CuNbO3 [R-3] / hybrid DFT (HSE06) / calculated band-gap energy 2.41 eV [measured: CuNbO3 (C2/m): band gap 2.0 eV]
ordered AuBr₀.₅I₀.₅ [P-42₁m, no. 113], +1% axial strain in the [110] direction / DD-r²SCANH+SOC / calculated band-gap energy 2.73 eV